First-principles data

1. CaO, P = 12 GPa: GGA-PBEsol unit-cell parameter a 4.634 Å, mass density 3.744 g/cm^3, average distance from each atom to its closest neighbor 2.317 Å, shortest O nearest-neighbour distance 2.317 Å, first-shell O bond distance (max.) 2.317 Å, relative change in volume ΔV/V0 -8.236 %; vs experiment: CaO (Fm-3m) at ambient pressure: a = 4.811 Å, density 3.4 g/cm³ (298 K)
2. Sc3NiC4 [Immm]: r²SCAN mass density 4.52 g/cm^3, E_compound − E_competing phases -11 meV/atom, crystal binding energy relative to isolated atoms 6.44 eV atom⁻¹, DOS at EF 0.21 per eV per atom
3. SnSi [P63mc]: HSE06+D3 calculated direct gap Eg^dir 0.81 eV, calculated Eg (with SOC) 0.71 eV, mass density 4.66 g/cm^3, E_compound − E_competing phases 155 meV/atom
4. BaSnTe2 [R-3m]: GGA-PBEsol formation enthalpy -0.97 eV atom⁻¹
5. 1T-TiTe2: r2SCAN+D4 mass density 6.06 g/cm^3, E_compound − E_competing phases -35 meV/atom, DOS at EF 0.41 per eV per atom; vs experiment: density 6.24 g/cm³
6. TaV [Pm-3m]: MACE-MPA-0 (machine-learned potential) formation enthalpy 0.02 eV atom⁻¹
7. CaHg2Zn2 [I4/mmm]: r²SCAN magnetic moment 0.00 Bohr magnetons per atom
8. CeNi3 [R-3m]: r²SCAN (remark: the magnetic order is undecided) magnetic moment 0.04 Bohr magnetons per atom
9. AgScSe2 [P21/m]: r²SCAN magnetic moment 0.00 Bohr magnetons per atom
10. rock-salt CaS, (001)-plane biaxial strain: +2.4%, cell clamped out of plane: GW (G₀W₀@PBE) calculated E_gap 4.17 eV; vs experiment: unstrained CaS (Fm-3m): band gap 4.43 eV (roughly, an indirect gap between Γ and X, at an unstated temperature)
11. RbClF2 [I4/mcm]: G₀W₀@r2SCAN (with r2SCAN's spin-orbit coupling added) smallest direct bandgap in single-shot GW (G₀W₀) with spin–orbit effects 7.42 eV, calculated G₀W₀+SOC gap difference Eg(direct) − Eg(fundamental) 0.11 eV
12. alpha-Ti [P63/mmc]: GGA-PBEsol N(E) within ~0.4 eV of EF 1.206 states/eV per atom, orientationally averaged unscreened plasma frequency 3.946 eV, in-plane Drude plasma frequency 3.916 eV, intraband plasma energy for polarisation parallel to the c axis 4.005 eV, ρ × λ (directional average) 11.33 10⁻¹⁶ Ω m², product of resistivity and electron mean free path in the ab plane 12.30 10⁻¹⁶ Ω m²; vs experiment: plasma energy 2.52 eV (Drude fit by eye to infrared optical constants)